LDA gives Zr2CN in P-6m2 an E_f of -1.57 eV atom⁻¹.
PBEsol predicts that rock-salt PbSe in Fm3̄m has an E_f of -0.55 eV atom⁻¹. In the lab, PbSe (Fm-3m) shows a formation enthalpy of -102.9 kJ/mol (298 K).
r2SCAN+rVV10 gives monoclinic Li₂(HF)₂(HF₂)₂·H₂O in C2 a theoretical density of 1.66 g/cc, a decomposition energy ΔEd (compound minus competing phases) of 70 meV atom⁻¹ and an E_coh of 3.63 eV atom⁻¹.
MACE-MPA-0+D3(BJ) (machine-learned potential) predicts that a sheet of PbCdTe2 in R3m (2 layers) has a cleavage energy of 0.36 J m⁻².
r²SCAN predicts that trigonal Ir₂RhCoFe₂ in P3̄m1 has an E_f of -0.09 eV atom⁻¹.
r2SCAN+rVV10 gives hexagonal CoCsBr₃ in P6₃/mmc a theoretical density of 4.77 g/cc.
r²SCAN predicts that silver subfluoride (Ag2F) in P-3m1 has a product of resistivity and electron mean free path along the c direction of 100.6 10⁻¹⁶ Ω m².
PBE gives orthorhombic AgMo in Pmma a DOS near EF (about ±0.2 eV) of 0.870 states/eV per atom and an average Fermi velocity of 3.659 10⁵ m/s.
WC gives Heusler AlRu₂Ta (15 GPa) a lowest q = 0 optical phonon frequency ν_opt (minus sign if imaginary) of 195.3 cm^-1.
r2SCAN+rVV10 predicts that CaBeSiO4 in I-4 has an E_f of -3.13 eV atom⁻¹.
r²SCAN predicts that hexagonal Mo₃KS₃ in P6₃/m has a width of the transparency window above the lowest plasmon of 1.23 eV, a spectral width of the hyperbolic region of 0.49 eV, a CIELAB chroma C*ab of 9, a lightness in CIE L*a*b* colour space of 66, a redness (a*) of 0.00 and a b* (yellowness/blueness) of -9.
r2SCAN+rVV10 predicts that PtIn2I8 in C2/m (remark: the crystal is unstable) has an energy required to liberate iodine as a solid of 0.06 eV per I atom.
PBEsol, harmonic gives trigonal Al₂LaGe₂ in P3̄m1 (element: Ge) a lowest Γ-point optical phonon frequency (PBEsol, negative if imaginary) of 100 cm^-1, a highest Γ-point phonon frequency without LO-TO splitting (PBEsol) of 294 cm^-1, a PBEsol-calculated frequency of the lowest-lying cell-doubling phonon (negative for an unstable mode) of 55 cm^-1, a most negative phonon frequency (PBEsol, 0 if no imaginary modes) of 0 cm^-1, a highest phonon frequency calculated with PBEsol of 298 cm^-1 and a PBEsol mean phonon frequency ⟨ω⟩ of 180 cm^-1.
r²SCAN predicts that wurtzite Si₀.₅Ge₀.₅ has a volume per atom of 21.4 Å³/atom.
r2SCAN+rVV10 predicts that NaGeIrO5 in C2/c has a theoretical density of 6.47 g/cc, an E_coh of 4.82 eV atom⁻¹ and a density of states at the Fermi energy of 0.262 per eV per atom.
PBEsol, harmonic predicts that monoclinic PbLiOCl in C2/m (element: Pb) has a lowest Γ-point optical phonon frequency (PBEsol, negative if imaginary) of 24 cm^-1, a highest Γ-point phonon frequency without LO-TO splitting (PBEsol) of 551 cm^-1, a PBEsol-calculated frequency of the lowest-lying cell-doubling phonon (negative for an unstable mode) of -30 cm^-1, a most negative phonon frequency (PBEsol, 0 if no imaginary modes) of -30 cm^-1 and a highest phonon frequency calculated with PBEsol of 568 cm^-1.
r²SCAN predicts that MnRh3Ti2Te3 in Imm2 has a volume per atom of 19.5 Å³/atom.
r²SCAN predicts that Pd4As3Te2 in R3m has a theoretical density of 8.14 g/cc, a decomposition energy ΔEd (compound minus competing phases) of 86 meV atom⁻¹, an E_coh of 3.56 eV atom⁻¹ and a density of states at the Fermi energy of 0.46 per eV per atom.
r2SCAN with spin-orbit coupling predicts that trigonal BiTeI in P3m1 has a spin splitting at the top of the valence band with the r2SCAN meta-GGA of 199 meV, a r2SCAN Rashba coefficient αR at the valence band maximum of 2.02 eV Å, a r2SCAN share of the spin texture along one axis near the VBM of 50 %, a r2SCAN overall share of valence-band-edge spins along a single axis of 50 % and a conduction-band-edge spin splitting calculated with r²SCAN of 255 meV.
r2SCAN with independent particles and r2SCAN's gap, where absorption reaches 1 per μm gives orthorhombic Na₄SbH in Cmc2₁ (remark: by direct transitions alone, 0.33 eV above the indirect gap) a photon energy at α = 1 × 10⁴ cm⁻¹ of 1.88 eV.
an optimally tuned hybrid (PBE-based, with a spin-orbit correction) gives orthorhombic ScSBr in Pmmn a calculated optimally tuned hybrid-functional separation between the lowest direct gap and the fundamental gap of 0.01 eV.
r²SCAN gives rhombohedral InCaF₃ in R3m an ε∞ of 3.07, a frequency of the lowest Γ-point optical mode of 100 cm^-1, a highest phonon frequency at Γ with the non-analytical term correction of 437 cm^-1 and an average frequency ω_avg of the polar lattice vibrations of 153 cm^-1.
r2SCAN+D4 gives orthorhombic WHg₂O₄ in I222 a net magnetic moment μ of 0.00 μ_B/atom.
r²SCAN predicts that tetragonal FeGeSb₂ in I4̄2d has an E_f of 0.26 eV atom⁻¹.
r2SCAN+rVV10 predicts that MgGa2Te2Se2 in P1 has a theoretical density of 4.80 g/cc and an E_coh of 3.35 eV atom⁻¹.
r2SCAN+rVV10 gives orthorhombic CaI₃SCN in Pmn2₁ a volume per atom of 30.1 Å³/atom.
r²SCAN predicts that tetragonal BaO₂ in I4/mmm (biaxially strained by +1.2% in the (001) plane) (remark: without LO-TO splitting) has a maximum zone-center phonon frequency (no LO-TO splitting) of 914 cm^-1. In experiments on unstrained BaO2 (I4/mmm), the highest zone-centre phonon is 843 cm⁻¹ (powder, Raman).
r²SCAN predicts that rhombohedral Be₂Mg₂LiB in R3̄m has a modulus of rigidity (G) of 37 GPa and a Young's modulus of 88 GPa.
PBE predicts that tetragonal Al₂YScN₄ in P4mm has a volume per atom of 11.2 Å³/atom.
r²SCAN gives orthorhombic Cd₅Pt₂Gd in Amm2 (remark: the magnetic order is undecided) a maximum on-site magnetic moment of 7.07 μ_B, a magnetisation μ0M of 0.00 T, an absolute value of the spin polarization at EF of 0.0 % and an energy of the lowest non-ferromagnetic order relative to the ferromagnetic state of -3 meV per magnetic atom.
PBEsol predicts that rhombohedral ordered In₀.₅Al₀.₅N in R3m (biaxially strained by -1.6% in the (0001) plane) has a lowest q = 0 optical phonon frequency ν_opt (minus sign if imaginary) of 134.8 cm^-1, a mean κ_lat (T = 300 K) of 92.52 W/m·K, a lattice thermal conductivity perpendicular to the c axis at 300 K of 104.8 W/m·K, a c-axis phonon thermal conductivity κph at T = 300 K of 67.95 W/m·K and a directionally averaged lattice thermal conductivity at 300 K without isotope scattering of 93.44 W/m·K.
r²SCAN predicts that B2 AlRu (10 GPa) has a DOS near EF (about ±0.2 eV) of 0.715 states/eV per atom, an average Fermi velocity of 6.086 10⁵ m/s, a polarization-averaged intraband plasma energy of 8.319 eV and a ρ × λ (directional average) of 5.386 10⁻¹⁶ Ω m².